Calculated properties

Formula; Symmetry; System; Method; Remark; Result; experimental value
Mg30ZnCrO32; P4/mmm; -; r²SCAN+U; -; "first-neighbor distance r(Mg–O) 2.03 Å; first-neighbor distance r(Cr–O) 2.07 Å; first-neighbor distance r(Zn–O) 2.12 Å"; -
C24H12; P21/c; at 6 GPa; vdW-DF-cx; -; computed band gap Eg 2.05 eV; C24H12 (P21/c): optical gap = 2.8 eV (film, 100 nm, electron energy-loss spectroscopy)
AlSc2B2; P-6m2, hexagonal; -; DFT-r2SCAN; -; net magnetization 0.00 μB/atom; -
AmTl3S3; P21/m, monoclinic; -; r²SCAN+rVV10; -; Fermi-level density of states 0.39 per eV per atom; -
IrRhY; Imma, orthorhombic; -; DFT-r2SCAN; -; "reflectance (λ = 450 nm) 64 %; reflectance (λ = 550 nm) 64 %; reflectance (λ = 633 nm) 69 %; reflectance (λ = 650 nm) 69 %"; -
SnNiSr; C2/m, monoclinic; -; DFT-r2SCAN; -; elastic constant C46 6.7 GPa; -
AlAgSiTe4; I-4, tetragonal; ε_[001] = +2.4%, uniaxial; DFT-HSE06; -; "lattice parameter along the a axis 6.112 Å; c-axis length 11.70 Å; ρ_calc 5.117 g/cm3; nearest-neighbor distance averaged over all atoms 2.587 Å; d_min(Ag–first shell) 2.807 Å; longest center-to-vertex distance in the Ag coordination polyhedron 2.807 Å"; -
6H-ZnS; P63mc; Zn on S's site, site 2b at 1/3 2/3 0.96; r²SCAN with HSE06 band edges; further charges may be stable; "no-phonon line energy for hole trapping by the defect in charge state +1 1.75 eV; Franck–Condon relaxation energy on hole trapping by the +1 charge state 0.57 eV; average phonon energy for hole capture in charge state +1 23 meV; lower bound on the Huang–Rhys factor S for hole capture in charge state +1 24.5; classical activation barrier to radiationless hole capture at a centre of charge +1 0.60 eV; free-to-bound emission peak (radiative hole capture, initial q = +1) 1.17 eV"; -
RuCuAl; Imma; +0.5% uniaxial strain along [001]; DFT-r2SCAN; -; cell volume per atom 12.9 Å3/atom; -
melt-quenched amorphous iron-silicon-boron-phosphorus (80 at.% Fe, 7 at.% Si, 8 at.% B and 5 at.% P); -; -; DFT-r2SCAN; a learned potential made the glass; "volumetric mass density 7.151 g/cm3; average coordination number Z 12.216; bond length (mean) 2.528 Å; formation energy -0.024 eV/atom"; -
AgPtCaSr; C2, monoclinic; -; AM05; -; DOS within ~0.4 eV of EF 0.420 states/eV per atom; -
corundum-type In2O3; -; C_O; DD-RSH-CAM; further charges may be stable; "(+4/+3) charge transition level above the VBM 2.79 eV; (+4/+3) charge transition level below the CBM 0.91 eV; (+3/+2) charge transition level above the VBM 3.36 eV; (+3/+2) charge transition level below the CBM 0.34 eV; (+2/-1) charge transition level above the VBM 3.42 eV; (+2/-1) charge transition level below the CBM 0.28 eV"; -
Ga3BNAs3; Pmm2, orthorhombic; -; DFT-HSE06; -; cell volume per atom 17.2 Å3/atom; -
CuMoFr2I6; Fm-3m, cubic; -; WC; not the ground state; net magnetization 0.30 μB/atom; -
CeTeCl(100) surface; P4/nmm, tetragonal; 6.6 Å thick layer; DFT-PBEsol; -; "spin polarisation near the Fermi level 99.29 %; maximum local spin moment 0.994 Bohr magnetons"; -
AlOsTaMg; F-43m, cubic; -; DFT-r2SCAN; -; formation energy -0.36 eV/atom; -
Mg3InGa; P21/m; -; DFT-r2SCAN; -; "Ga quadrupolar coupling magnitude 7.36 MHz; frequency of the uppermost Ga NQR line 3.76 MHz"; -
AgBi2CuO2Se2; P-4m2; -; r²SCAN + SOC; The undoped crystal's own electrons and holes change the coefficient by 10 μV/K or more up to 10¹⁹ per cm³ at 600 K and up to 10²⁰ at 900 K, and the second set's often at heavier doping and lower temperature too. Those values, of which some even have their sign reversed, hang on the gap, and on giving electrons and holes the same relaxation time. r2SCAN usually makes a gap too narrow. HSE06 gives these bands a gap of 0.83 eV; "thermopower S (undoped, a direction, 300 K) -275 uV/K; thermopower S (undoped, a direction, 600 K) -185 uV/K; thermopower S (undoped, a direction, 900 K) -156 uV/K; Sc (undoped, 300 K) -265 uV/K; Sc (undoped, 600 K) -105 uV/K; Sc (undoped, 900 K) -42 uV/K"; -
NaNiUSe3; Cmcm; -; DFT-r2SCAN; -; occupied Se 4p band center relative to the Fermi level -3.22 eV; -
LiSr2CeTe4; P2/m; -; DFT-HSE06; -; computed band gap Eg 1.63 eV; -
VP; I41md; -; DFT-r2SCAN; metallic, and in good metals electrons carry most of the heat; "ratio of bulk modulus to shear modulus 1.57; longitudinal wave velocity 8.19 km s⁻¹; S-wave velocity VS 4.81 km s⁻¹; mean sound speed 5.33 km s⁻¹; Debye characteristic temperature 672 K; glass limit of κ_lat 1.8 W/(m·K)"; -
MgSb; Pbca, orthorhombic; -; r²SCAN+rVV10; -; "vib. free energy (50 K) 28 meV atom⁻¹; vib. free energy (100 K) 22 meV atom⁻¹; vib. free energy (200 K) 0.0 meV atom⁻¹; vib. free energy (298 K) -34 meV atom⁻¹; vib. free energy (600 K) -180 meV atom⁻¹; vib. free energy (1000 K) -433 meV atom⁻¹"; -
PdNdAs; P63/mmc, hexagonal; -; DFT-r2SCAN; 4f levels left out; computed band gap Eg 0.00 eV; -
GaLaBaSe4; P21/m, monoclinic; -; r²SCAN+rVV10; -; "me* (DOS) 0.60 mₑ; effective density of states for electrons at T = 300 K 1.2e+19 cm^-3; energy distance from the lowest conduction band to the next 0.84 eV; effective mass of a hole (m*h) 0.55 mₑ; density of states effective mass of holes 1.1 mₑ; effective density of states in the valence band at 300 K 2.8e+19 cm^-3"; -
CsI5(110) surface; Cmcm, orthorhombic; -; r²SCAN+rVV10; -; surface energy 0.15 J/m2; -
CuLaCaSe3; Cmcm, orthorhombic; -; r²SCAN+rVV10; -; cell volume per atom 24.8 Å3/atom; -
alpha-GeS; -; -; r²SCAN+D4; -; energy barrier for interlayer sliding 7.50 meV/Å²; -
MnCu3O6; P21/c, monoclinic; -; r²SCAN+U; -; elastic constant C46 14.6 GPa; -
ZnIn2SnP4; I-4; bands: hse06, direction: fastest, kelvin: 300, field: 100, length: 50; ensemble Monte Carlo (on r²SCAN's valleys corrected by HSE06); -; "maximum of the electron velocity–field curve 2.02 10⁷ cm/s; E-field to attain 90% of max. electron velocity 7.3 kV/cm; electron drift velocity reduction from E_peak to 2E_peak 17 %; v_drift (electrons, F = 100 kV/cm) 0.92 10⁷ cm/s; electron ⟨E⟩ at 100 kV/cm 0.628 eV; mean electron velocity over the first 50 nm of travel (E = 100 kV/cm) 4.13 10⁷ cm/s"; -
NaHF2(01-12) on a SrBiO3(010) substrate; -; -; r²SCAN+rVV10; -; "work of separation (WoS) 0.62 J/m2; shortest interatomic distance across the interface 2.31 Å; interface dipole -0.05 eV"; -
VTaScO6; P42nm, tetragonal; -; r²SCAN+U; -; "Sc 3d electron count per atom (filled states) 1.1; occupied Sc 3d band centre relative to the VBM -3.86 eV; Ta 5d electron count per atom (filled states) 2.3; occupied Ta 5d band centre relative to the VBM -4.80 eV; V 3d electron count per atom (filled states) 2.9; occupied V 3d band centre relative to the VBM -3.33 eV"; -
Zn7CdSeTe7; P1, triclinic; neutral Te_Zn (site 6 of 7), cell size N_atoms = 32; LC-ωPBE; -; "computed widest DOS gap near the Fermi level EF 5.488 eV; computed energy separation between the highest filled and lowest empty states 5.488 eV"; -